Computed values

We ran GGA-PBEsol on HfCu2 (I4/mmm) and found that its volume per atom is 14.6 Å^3/atom.

We ran r²SCAN on Ba2Mo3As3 (P-6m2) and found that its volume per atom is 24.3 Å^3/atom.

When C9H12O4 (P-1) is calculated with r2SCAN+rVV10, the volume per atom is 8.6 Å^3/atom.

When Sc3Os3Ge2Si (P-62m) is calculated with r²SCAN, the volume per atom is 15.7 Å^3/atom.

We ran optB88-vdW on CsCl-type LaAg (Pm-3m) and found that its volume per atom is 27.6 Å^3/atom. As measured, it has a volume of 26.58 Å³/atom (diffraction).

We ran r2SCAN+rVV10 on SrTmAgSe3 (P21/m) and found that its volume per atom is 25.3 Å^3/atom.

When rocksalt scandium mononitride (Fm-3m) is calculated with revTPSS, the volume per atom is 11.4 Å^3/atom. As measured, it has a volume of 11.46 Å³/atom (diffraction).

We ran GGA-PBEsol on Zr3PO (R3) (R3 order with 62% unlike pairs) and found that its volume per atom is 17.0 Å^3/atom.

When Ba6Bi2Te3O18 (Immm) is calculated with r²SCAN, the volume per atom is 15.9 Å^3/atom.

We ran r2SCAN+SOC on BaMgAl (I4/mmm) (+2% uniaxial strain along [110]) and found that its volume per atom is 32.4 Å^3/atom.

When NiIn2SnBi (P3m1) is calculated with PET-OMat-S (machine-learned potential), the volume per atom is 25.5 Å^3/atom.

When SrPdBr6 (R-3) (+1% uniaxial strain along [1-100]) is calculated with GGA-PBEsol, the volume per atom is 29.3 Å^3/atom.

We ran r²SCAN on MoAu2Cu (P4/mmm) and found that its volume per atom is 15.3 Å^3/atom.

We ran r²SCAN on Co2ZnAl (Fm-3m) and found that its volume per atom is 11.5 Å^3/atom.

We ran r²SCAN on Ag10InSn (C2/m) (+3% biaxial strain in the (001) plane) and found that its volume per atom is 18.3 Å^3/atom.

When Ba2PdGa2 (C2/m) is calculated with r²SCAN, the volume per atom is 29.3 Å^3/atom.

When MgHfN2 (R-3m) is calculated with HSE, the volume per atom is 11.1 Å^3/atom.

We ran PET-MAD-S 1.6 (machine-learned potential) on Sc4C2SbAs (P-6m2) (-0.5% biaxial strain in the (11-20) plane) and found that its volume per atom is 17.1 Å^3/atom.

When La4O3N (Cmmm) is calculated with r²SCAN, the volume per atom is 17.4 Å^3/atom.

When ZrNbCN (P4/mmm) is calculated with MACE-MPA-0 (machine-learned potential), the volume per atom is 11.8 Å^3/atom.

When SrMg5In6 (Cmmm) is calculated with r²SCAN, the volume per atom is 24.4 Å^3/atom.

When PtInSi (F-43m) is calculated with r²SCAN, the volume per atom is 19.2 Å^3/atom.

When C13H14N2O6 (P1) is calculated with r2SCAN+rVV10, the volume per atom is 9.2 Å^3/atom. Experiment gives it a volume of 9.85 Å³/atom (295 K, diffraction).

We ran GGA-PBEsol on Sc3Y2N5 (I4/mmm) and found that its volume per atom is 12.5 Å^3/atom.

We ran PET-OMat-S (machine-learned potential) on Co2PtNi (I4/mmm) (-2% biaxial strain in the (100) plane) and found that its volume per atom is 11.9 Å^3/atom.

We ran r²SCAN on a random mixed crystal of CaLu1.5Al0.5O4 (Pnma) and found that its volume per atom is 12.3 Å^3/atom.

When HgP2 (P-3m1) is calculated with r2SCAN+rVV10, the volume per atom is 22.9 Å^3/atom.

We ran GGA-PBEsol on FeIr2Rh2 (Cm) (remark: not the ground state) and found that its volume per atom is 13.3 Å^3/atom.

We ran r2SCAN+U on Fe2Ti8O19 (P-1) and found that its volume per atom is 10.4 Å^3/atom.

We ran r2SCAN+rVV10 on Sr5P3F (P63/mcm) and found that its volume per atom is 25.3 Å^3/atom.

When CsLiSnBr4Cl2 (C2) (-3% biaxial strain in the (001) plane) is calculated with GGA-PBEsol, the volume per atom is 33.7 Å^3/atom.

We ran r2SCAN+rVV10 on BiSc2Se5 (C2/m) and found that its volume per atom is 26.2 Å^3/atom.